DFT results

Gd2BiO2 (space group I4/mmm), +1% uniaxial strain along [001], other dimensions held
functional: PBEsol
net spin moment: 2.8 μ_B/atom

intermetallic Zn$_2$Sn (space group No. 44)
functional: r2SCAN
3d-projected local density of states at the Fermi level per eV per zinc atom: 0.009
5s-projected local density of states at the Fermi level per eV per tin atom: 0.042
5p-projected local density of states at the Fermi level per eV per tin atom: 0.47

3C-silicon carbide, +1.5% (111) biaxial strain
functional: HSE06
calculated smallest direct gap: 5.570 eV
observed: unstrained SiC (cubic, F-43m): smallest direct gap = 6.0 eV (300 K)

tungsten silicide (W$_3$Si$_4$) (space group No. 139)
functional: G0W0@HSE06 with spin-orbit coupling
signed inversion gap at the G0W0 level (negative when bands are inverted): -0.90 eV
energy margin of the class assignment at the G0W0 level: 0.05 eV
persistent inversion energy in the single-shot GW approximation: -0.05 eV

V$_3$O$_7$ (trivanadium heptoxide) (space group No. 59)
functional: r2SCAN+U+rVV10
B$_0$: 74 GPa

Y$_4$SiAs$_2$S (space group No. 10)
functional: r2SCAN
closest Y–Si contact distance: 2.86 Å
closest Y–As contact distance: 2.87 Å
closest Y–S contact distance: 2.88 Å

As in place of Si at the interface of SiO2 on Si(001), model with a dimer, 0.84×10¹⁴ per cm²
functional: r2SCAN
remark: an idealized interface; this method failed its lab check
segregation energy from bulk Si: -0.21 eV

AlInS2 (space group R3m), on the lattice of ScInS2
functional: HSE06
remark: doubtful: a control may not isolate what it is meant to, or may not be quite as described
calculated smallest direct gap: 2.079 eV

potassium palladium sulfide (K$_2$PdS$_3$) (space group No. 12)
functional: evGW0@r2SCAN
calculated band gap: 1.7 eV

TeO glass (atomic ratio Te:O = 33.3:66.7), $\mathrm{Cl_{O}}$, site average at E$_F$ = E$_v$, μ values from the Cl$_2$ and O$_2$ molecules
functional: r2SCAN
remark: the same calculation in HSE06 failed its lab check; a learned potential made the glass
defect formation energy E$_f$ in the +1 charge state: -0.09 eV
defect formation energy E$_f$ in the 0 charge state: 2.12 eV
defect formation energy E$_f$ in the -1 charge state: 3.74 eV

intermetallic AuCd$_3$ (space group No. 185)
functional: r2SCAN
V/N: 21 A^3/atom
observed: volume = 20.38 Å³/atom (diffraction)

TlSbP$_2$S$_6$ (space group No. 4), conduction-band electrons
functional: HSE06 + SOC
Seebeck coefficient S at T = 900 K and doping concentration 1e+18 cm⁻³: -719 uV/K
Seebeck coefficient S at T = 900 K and doping concentration 1e+19 cm⁻³: -521 uV/K
Seebeck coefficient S at T = 900 K and doping concentration 1e+20 cm⁻³: -325 uV/K
Seebeck coefficient S at T = 900 K and doping concentration 1e+21 cm⁻³: -140 uV/K

YNbO$_4$ (yttrium niobate) (space group No. 13), T = 600 K
functional: r2SCAN
lattice thermal conductivity along the a axis within a single 100 nm grain: 3.1 W/(m·K)
lattice thermal conductivity along the b axis within a single 100 nm grain: 2.7 W/(m·K)
lattice thermal conductivity κ$_L$ of an individual 100 nm crystallite along the c axis: 3.4 W/(m·K)

Au$_2$GeTe$_3$ (space group No. 36)
functional: r2SCAN+rVV10
⟨V$_{Bader}$⟩(Au): 28.8 Å^3
⟨V$_{Bader}$⟩(Ge): 21.7 Å^3
⟨V$_{Bader}$⟩(Te): 33.3 Å^3

CaGa2S4 (space group Fddd)
functional: r2SCAN
Ca-projected ⟨ω$_{ph}$⟩: 139 cm-1
Ga-projected ⟨ω$_{ph}$⟩: 186 cm-1
S-projected ⟨ω$_{ph}$⟩: 252 cm-1

scandium nickel platinum silicide (Sc$_2$NiPt$_3$Si$_4$) (space group No. 115)
functional: r2SCAN
3d-projected local density of states at the Fermi level per eV per scandium atom: 0.89
3d-projected local density of states at the Fermi level per eV per nickel atom: 0.44
5d-projected local density of states at the Fermi level per eV per platinum atom: 0.20
3p-projected local density of states at the Fermi level per eV per silicon atom: 0.29

body-centered cubic W (110) grown on MoSi2-type OsAl$_2$ (001), fit 2
functional: r2SCAN+rVV10
remark: this method failed a lab check: work of separation
separation work: 4.02 J m⁻²

sodium scandium protactinium sulfide (Na$_2$Sc$_2$PaS$_6$) (space group No. 12)
functional: r2SCAN
effective hole mass along a direction 7° from the a axis: 15 m₀
hole effective mass along [010]: 29 m₀

Sr4HfP4 (space group P-43n)
functional: r2SCAN+rVV10
calculated band gap: 1.9 eV

In$_3$BAs$_4$ (space group No. 8)
functional: PBEsol
arithmetic mean of the Voigt and Reuss shear moduli: 31.35 GPa
Hill-averaged Young's modulus: 81.12 GPa
ν$_H$: 0.294
calculated Vickers hardness (empirical relation): 4.734 GPa
isotropic aggregate V$_P$: 4.343 km s⁻¹
shear sound speed (polycrystalline): 2.347 km s⁻¹

AlB2-type zirconium diboride, under +6.75% shear between [11$\bar{2}$0] and [1$\bar{1}$00]
functional: HSE06
average DOS within approximately ±0.2 eV of the Fermi level: 0.082 states/eV per atom
total energy per atom referenced to zero strain: 40.67 meV/atom
shear stress: 18.87 GPa

nickel aluminum sulfide (NiAl$_2$S$_4$) (space group No. 91), T = 600 K
functional: r2SCAN
lattice thermal conductivity along the a axis within a single 100 nm grain: 3.5 W/(m·K)
lattice thermal conductivity along the b axis within a single 100 nm grain: 3.5 W/(m·K)
lattice thermal conductivity κ$_L$ of an individual 100 nm crystallite along the c axis: 3.7 W/(m·K)

ZrNbGa6 (space group P4/mmm)
functional: r2SCAN
mean net atomic charge of Zr from Bader analysis: 1.25 e
mean net atomic charge of Nb from Bader analysis: 0.71 e
mean net atomic charge of Ga from Bader analysis: -0.33 e

monoclinic hafnium oxide (space group No. 14), $\mathrm{Sc_{Hf}}$-$\mathrm{N_{O}}$ associate
functional: HSE06
remark: shallow levels aren't counted
lowest stable charge state: -2 e

Mg5Te4S (space group P3m1), at 300 K
functional: r2SCAN+rVV10
cubic anharmonic force as a percentage of the harmonic force at classical thermal displacements: 23
four-phonon percentage of the total scattering rate of heat-carrying phonons: 16
100 × κ$_C$/(κ$_P$ + κ$_C$): 2

magnesium indium selenide (Mg$_2$In$_2$Se$_5$) (space group No. 164), $\mathrm{V_{Mg}}$
functional: HSE06
remark: further charges may be stable
charge-state transition level (0/-2) referenced to the VBM: 1.04 eV
charge-state transition level (0/-2) under the CBM: 0.41 eV

CsCaP$_3$O$_9$ (space group No. 62)
functional: r2SCAN
B$_0$: 36 GPa

C$_7$H$_5$FO$_2$ (fluorobenzoic acid) (space group No. 14)
functional: r2SCAN+rVV10
closest H–O contact distance: 1.02 Å
closest C–H contact distance: 1.08 Å
closest C–O contact distance: 1.24 Å
closest C–F contact distance: 1.35 Å
shortest C–C bond length: 1.38 Å

rubidium potassium tin antimonide (RbKSn$_2$Sb$_2$) (space group No. 156)
functional: r2SCAN+rVV10
energy above the ground-state hull: 0.0 meV/atom
cohesive energy per atom: 2.81 eV per atom
D$_{calc}$: 4.52 g cm⁻³
formation energy with SOC: -0.429 eV per atom

strontium nickel oxide (Sr$_3$Ni$_2$O$_5$) (space group No. 71), T = 600 K
functional: r2SCAN+U
cubic anharmonic force as a percentage of the harmonic force at classical thermal displacements: 24
four-phonon percentage of the total scattering rate of heat-carrying phonons: 15
100 × κ$_C$/(κ$_P$ + κ$_C$): 12

AcCrO4F (space group C2/m)
functional: r2SCAN
closest Cr–O contact distance: 1.61 Å
closest Ac–F contact distance: 2.41 Å

intermetallic PdCu$_2$Sn$_4$ (space group No. 166)
functional: PBEsol+DMFT
largest long-lived d-shell local moment in the paramagnetic state: 0.000 μ_B
maximum equal-time d-shell moment: 0.685 μ_B
mass enhancement m*/m: 1.003